Calculated properties

Formula & Symmetry & Case & Method & Result & experiment \\
\hline
As4NiPt & P21/c, monoclinic & - & HSE06 & theoretical Eg (with SOC) 0.00 eV & - \\
Bi2F11Zr & Ibam, orthorhombic & - & r2SCAN & theoretical Eg (with SOC) 0.00 eV & - \\
HfZr2PdCu2Al3 & Amm2 & - & r2SCAN & theoretical Eg (with SOC) 0.00 eV & - \\
Au6SnSr2 & Fm-3m, cubic & - & r2SCAN & theoretical Eg (with SOC) 0.00 eV & - \\
Al0.889Ga0.111Sb & F-43m, cubic & random-alloy phase & HSE06 & theoretical Eg (with SOC) 1.51 eV; theoretical minimum direct band gap 2.09 eV; theoretical Eg bowing factor 0.03 eV & - \\
AlHfPd6 & P4/mmm, tetragonal & - & r2SCAN & theoretical Eg (with SOC) 0.00 eV & - \\
AuCeIn & P-62m, hexagonal & - & r2SCAN & theoretical Eg (with SOC) 0.00 eV & - \\
Ag2SnSe2 & R-3m & - & HSE06 & theoretical Eg (with SOC) 0.00 eV & - \\
Au4Ca3Sb2 & C2/m, monoclinic & - & r2SCAN & theoretical Eg (with SOC) 0.00 eV & - \\
Sr6Sn2Si & P-62m & - & HSE06 & theoretical Eg (with SOC) 0.00 eV & - \\
LaPtGe & I41md & - & r2SCAN & theoretical Eg (with SOC) 0.00 eV & band gap = 0 eV (a metal, no gap) \\
RhSbSe & Pmn21, orthorhombic & - & r2SCAN & theoretical Eg (with SOC) 0.00 eV & - \\
AuCaTe3Y & C2/m, monoclinic & - & r²SCAN+rVV10 & theoretical Eg (with SOC) 0.00 eV & - \\
ZnGeP1.25As0.75 & I-42d, tetragonal & random-alloy phase & HSE06 & theoretical Eg (with SOC) 1.69 eV; theoretical minimum direct band gap 1.82 eV; theoretical Eg bowing factor 0.21 eV & - \\
CaLa2Sb4Y & P2/m, monoclinic & - & r²SCAN+rVV10 & theoretical Eg (with SOC) 0.00 eV & - \\
Mo6PdTe6 & C2, monoclinic & - & HSE06 & theoretical Eg (with SOC) 0.00 eV & - \\
AcAl3Pd2 & P6/mmm, hexagonal & - & r2SCAN & theoretical Eg (with SOC) 0.00 eV & - \\
Pt3Y4 & R-3, rhombohedral & - & r2SCAN & theoretical Eg (with SOC) 0.00 eV & - \\
Y3MgAgAu2Al2 & Amm2 & - & r2SCAN & theoretical Eg (with SOC) 0.00 eV & - \\
Sr3Ga2Sn3 & Cmcm & - & r2SCAN & theoretical Eg (with SOC) 0.00 eV & - \\
Ni3Pt4W2 & C2/m, monoclinic & - & r2SCAN & theoretical Eg (with SOC) 0.00 eV & - \\
Rh2SbTe2 & P63/mmc & - & r²SCAN+rVV10 & theoretical Eg (with SOC) 0.00 eV & - \\
B2La3Pd9Pt & P-3m1, trigonal & - & r2SCAN & theoretical Eg (with SOC) 0.00 eV & - \\
CuPtSb4 & P21/c, monoclinic & - & r2SCAN & theoretical Eg (with SOC) 0.00 eV & - \\
HfTe & P-6m2, hexagonal & - & HSE06 & theoretical Eg (with SOC) 0.00 eV & - \\
Hg3Se2S & Cc & - & HSE06 & theoretical Eg (with SOC) 0.00 eV & - \\
AsCHfNb & P63mc, hexagonal & - & r2SCAN & theoretical Eg (with SOC) 0.00 eV & - \\
AsHfNiZr & P21/m, monoclinic & - & r2SCAN & theoretical Eg (with SOC) 0.00 eV & - \\
AuNb5Ta6 & Immm, orthorhombic & - & r2SCAN & theoretical Eg (with SOC) 0.00 eV & - \\
AgMg6S8Sc & Fm-3m, cubic & - & HSE06 & theoretical Eg (with SOC) 3.10 eV; calculated density 3.19 g/cm3; signed distance to the hull of all other phases (positive above) 23 meV atom⁻¹ & - \\
BaPdPtAl5 & Imm2 & - & r2SCAN & theoretical Eg (with SOC) 0.00 eV & - \\
Hf3Au2Al4 & C2/m & - & r2SCAN & theoretical Eg (with SOC) 0.00 eV & - \\